| Element | First ionisation energy (eV) |
|---|---|
| Cu | 7.73 |
| Zn | 9.39 |